CsNaFeO3 [Cmcm] | hybrid DFT (HSE06) | calculated band gap: 1.58 eV
V2Ru3Ir3 [R-3m], 2 + 2 superlattice | DFT (r2SCAN) | calculated band gap: 0.00 eV
Ba2LaUO6 [R-3] | hybrid DFT (HSE06) | calculated band gap: 3.95 eV
In2SiTe [I-42d] | r2SCANh | calculated band gap: 1.23 eV
zinc-blende CdSe [F-43m] | HSE06+D3 | calculated band gap: 1.58 eV; vs measured: band gap = 1.7 eV (zincblende, 300 K)
In3AlSb3As [Cm], -1.5% axial strain along [100] at fixed cross-section | DFT (r2SCAN) | calculated band gap: 0.44 eV
Sc3Zr [P4/mmm] | rSCAN | calculated band gap: 0.00 eV
Be2CoTe3 [Imm2] | r2SCAN+rVV10 | calculated band gap: 0.96 eV
Rb4Nb19O49 [Immm] | DFT (r2SCAN) | calculated band gap: 0.00 eV
Sr2AgP [R-3m] | hybrid DFT (HSE06) | calculated band gap: 0.99 eV
Ca4MnO5 [I4/m] | hybrid DFT (HSE06) | calculated band gap: 4.43 eV
CH8BLiN2O [C2/c] | hybrid DFT (HSE06) | calculated band gap: 7.13 eV
NbOCl2 [C2/m] | hybrid DFT (HSE06) | calculated band gap: 1.64 eV
KPCl6 [F-43m] | hybrid DFT (HSE06) | calculated band gap: 2.41 eV
TbYSi2O7 [C2] | DFT (r2SCAN) (remark: 4f levels left out) | calculated band gap: 5.40 eV
AgCr2BiF8 [I422] | DFT-PBEsol | calculated band gap: 1.25 eV
Li2PbSSe2 [Cmc21] | PBEsol+D3 | calculated band gap: 0.83 eV
hexagonal niobium diboride | DFT (r2SCAN) | calculated band gap: 0.00 eV; vs measured: band gap = 0 eV (a metal, no gap)
LaNb2Ge2 [I4/mmm] | DFT (r2SCAN) | calculated band gap: 0.00 eV
BaBiO3 [C2/m] | DFT (r2SCAN) | calculated band gap: 0.00 eV
Mn2F5 [C2/c] | hybrid DFT (HSE06) | calculated band gap: 0.00 eV
C2H5NS [P21/c] | hybrid DFT (HSE06) | calculated band gap: 3.78 eV
Y3IrAl3SnSi [P-6] | DFT (r2SCAN) | calculated band gap: 0.00 eV
CaRhIn [Pnma] | r2SCAN+rVV10 | calculated band gap: 0.00 eV